Calculations on La₂YSe (#129) with r2SCAN yield a net magnetization of 0.11 μB per atom.

With HSE06, we obtain for CaWMnP₂ (#119) a net magnetization of 0.61 μB per atom.

Calculations on Co₁₂P₇ (#174) with r2SCAN yield a net magnetization of 0.00 μB per atom.

With r2SCAN, we obtain for YMnRuC₂ (#119) a net magnetization of 0.48 μB per atom.

Calculations on FeIr3 (Pm-3m) (+1.6% uniaxial strain along [001], other dimensions held) with PBEsol yield a net magnetization of 0.00 μB per atom.

Calculations on Ni₃FeSe₄ (#164) with r2SCAN yield a net magnetization of 0.25 μB per atom.

With r2SCAN, we obtain for AgPuO3 (Pnma) a net magnetization of 0.60 μB per atom.

With r2SCAN, we obtain for FePd6Au5 (Cmmm) a net magnetization of 0.38 μB per atom.

With MGGAC, we obtain for MnCo (#221) a net magnetization of 2.05 μB per atom.

With r2SCAN, we obtain for Eu₂(CO₃)₃ (#5) a net magnetization of 0.86 μB per atom.

Calculations on CuPt-ordered InGaP₂ (#160) with HSEsol yield a net magnetization of 0.00 μB per atom.

With r2SCAN, we obtain for AgNOF₄ (#87) a net magnetization of 0.00 μB per atom.

Calculations on TmNiSn (#62) with r²SCAN+rVV10 (remark: 4f moments left out) yield a net magnetization of 0.00 μB per atom.

Calculations on CaCoSi (P4/nmm) with r²SCAN+rVV10 yield a net magnetization of 0.00 μB per atom.

Calculations on NiP₅O₁₄ (#14) with r²SCAN+U yield a net magnetization of 0.15 μB per atom.

With r²SCAN+rVV10, we obtain for Y₂Hf₂N₃ (#12) a net magnetization of 0.00 μB per atom.

Calculations on Zr₂N₂Te (#164) with HSE06 yield a net magnetization of 0.00 μB per atom.

Calculations on V₇Mn₆Fe₂ (#123) with r2SCAN yield a net magnetization of 0.30 μB per atom.

Calculations on SnWO₅ (#52) with r²SCAN+rVV10 yield a net magnetization of 0.00 μB per atom.

Calculations on LiTl3V2Cl9 (C2/m) with r²SCAN+U yield a net magnetization of 0.00 μB per atom.

With LDA, we obtain for Mn₂IrCo₂PtAl₂ (#115) a net magnetization of 1.12 μB per atom.

Calculations on TiFeO₃ (#38) with optB88-vdW yield a net magnetization of 0.80 μB per atom.

With WC, we obtain for the (001) surface of NaFeGe2O6 (C2/c) (7.9 Å film) (remark: not the ground state) a net magnetization of 0.49 μB per atom.

Calculations on In4S5 (R-3m) with r²SCAN+rVV10 yield a net magnetization of 0.00 μB per atom.

Calculations on Ta3VS6 (P6322) with r2SCAN yield a net magnetization of 0.00 μB per atom.

With r²SCAN+rVV10, we obtain for Cs₂Cd₂S₃ (#12) a net magnetization of 0.00 μB per atom.

With HSEsol, we obtain for RhCo₃Ni₂Al₆ (#12) a net magnetization of 0.30 μB per atom.

Calculations on Ba2FeReO6 (I4/mmm) with r²SCAN+U yield a net magnetization of 0.30 μB per atom. In the lab, it shows a saturation moment per atom of 0.3 μB (high-field magnetization).

With AM05, we obtain for a (110) film of Fe4CoAl (about 8 Å thick, with In for the outermost Al) a net magnetization of 1.84 μB per atom.

Calculations on La₂MgFe₂ (#65) with r2SCAN yield a net magnetization of 0.82 μB per atom.

Calculations on GdCo₂Ge₂ (#139) (on the lattice of NpCo2Ge2) with rev-vdW-DF2+U+SOC yield a net magnetization of 1.43 μB per atom.

With r2SCAN, we obtain for Pd2Au3 (Cmcm) a net magnetization of 0.00 μB per atom.